DFT results

hexagonal Gd5Si3 (space group P6_3/mcm) by r²SCAN -> atomic volume 25.6 Å³/atom [measured: volume 25.19 Å³/atom (diffraction)]
antiperovskite Ce3AlN, (221) face by r²SCAN -> work function φ 2.90 eV
cubic TiCoNiSi (space group F-43m) by r²SCAN+SOC -> magneto-crystalline anisotropy energy density K_MCA -0.41 MJ/m³, E_MAE -0.12 meV per magnetic atom
tetragonal PtSO4 (space group P4_2/m) by r²SCAN -> rms vibrational amplitude of platinum along a single axis at T = 0 K 0.031 Å, rms vibrational amplitude of sulfur along a single axis at T = 0 K 0.040 Å, rms vibrational amplitude of oxygen along a single axis at T = 0 K 0.056 Å
hexagonal Zr6CuP2 (space group P-62m) by r²SCAN -> R at λ = 450 nm 50 %, R at λ = 550 nm 54 %, R at λ = 633 nm 55 %, R at λ = 650 nm 55 %
alpha-NbPd3 by r²SCAN -> average self-force constant of Nb 133 N/m, average self-force constant of Pd 149 N/m
monoclinic Ag2AtF·H2O (space group P2_1) by r²SCAN+rVV10 shifted to the HSE06 gap -> n(0) 2.31, high-frequency relative permittivity 5.33, n at 589 nm 2.56, static electronic birefringence 0.409, birefringence at 589 nm 0.643, direct-transition absorption onset at α = 1 × 10⁴ cm⁻¹ 1.53 eV
tetragonal Ag2HgI4 (space group P-42m), Vac_{I}, in equilibrium with the phases into which the crystal would decompose by r²SCAN+rVV10 with HSE06 band edges -> formation energy at the VBM for charge state +1 0.15 eV, formation energy at the VBM for charge state 0 2.01 eV, formation energy at the VBM for charge state -1 2.07 eV
orthorhombic Ba2AgBi3 (space group Pmm2) by r²SCAN+rVV10 -> calculated band gap with SOC 0.00 eV
θ-Al2O3, 2p core orbital of aluminum, reference: aluminium, in space group 225 by r²SCAN -> binding energy with respect to the top of the valence band 72.25 eV, shift in binding energy -0.45 eV, initial-state contribution to the core-level shift -3.06 eV, screening contribution to ΔEB 2.61 eV
ZnSe0.5S0.5/germanium interface, coherently strained to (110)-oriented GaAs0.8125P0.1875 by HSE06+SOC -> ΔEv (ZnSe0.5S0.5 relative to Ge) -1.800 eV, calculated band gap Eg of ZnSe0.5S0.5 2.553 eV, calculated band gap Eg of Ge 0.664 eV
R3c ZnSnO3(11-20) on Cc Ga2Se3(010) by r²SCAN+rVV10 with HSE06 band edges -> ΔEv (ZnSnO3 relative to Ga2Se3) -2.37 eV, ΔEc (ZnSnO3 relative to Ga2Se3) -1.28 eV